| Formula | Symmetry | System | Theory | Result | observed |
|---|---|---|---|---|---|
| BaMoF6 | R-3 | - | r2SCAN+U | dNN(Mo–F) 1.97 Å; dNN(Ba–F) 2.62 Å | - |
| Ta5Zr | Cmmm | - | r2SCAN | frequency of the lowest Γ-point optical mode (negative values denote imaginary frequencies) 44.83 1/cm | - |
| Li4Nd3Ge4 | Immm | - | r2SCAN | G 48.2 GPa; Young's modulus E 114 GPa; transverse contraction ratio 0.19; crystal density 5.59 g/cm^3; hydrostatic bulk modulus 60.6 GPa; universal anisotropy index A^U 0.35 | - |
| Ru7B3 | P63mc | - | r2SCAN | Drude plasma frequency 2.7 eV; root-mean-square Fermi velocity 0.18 ×10⁶ m/s; N(EF) for both spins 0.95 per eV per atom; Eliashberg coupling constant λ 0.95; electron-phonon coupling parameter for transport 0.97; phonon energy at which the cumulative transport electron-phonon coupling reaches half its total 18 meV | electron–phonon coupling constant = 0.48 (hexagonal Ru7B3, ceramic, by McMillan's formula, specific heat and Tc) |
| Pb3SiO5 | I4/mcm | - | MACE-MPA-0 (machine-learned potential) | E_f -1.75 eV atom⁻¹ | - |
| KNaNpO3 | C2/m | - | r2SCAN | E_f -2.65 eV atom⁻¹ | - |
| LaAuSnS | R-3m | - | r2SCAN+rVV10 | colour parameter L* 71; CIELAB red-green coordinate a* 4; colour coordinate b* -4; chroma (C*ab) 6 | - |
| Ba3Au4Sn4 | Immm | - | r2SCAN | Im ε_inter at ħω = 3 eV 7.3; Im ε_inter at ħω = 5 eV 6.2 | - |
| C9H5CrNO4 | P21/c | Cl_{O}, reduced coordinates (0.45, 0.62, 0.05), position 4e | HSE06 | (0/+1) donor level above the valence band 0.88 eV; (0/+1) donor level below the conduction band 1.81 eV; (−1/0) acceptor level above the valence band 2.51 eV; (−1/0) acceptor level below the conduction band 0.18 eV | - |
| Co2Pt(100) | C2/m | slab thickness = 11.6 Å | PBEsol | net magnetization 1.34 Bohr magnetons per atom | - |
| La4Y2Cu3P3O6 | Cmcm | - | r2SCAN | K0 115 GPa | - |
| K2NaSb | P63/mmc | - | HSEsol | V/N 36.5 Å³ per atom | - |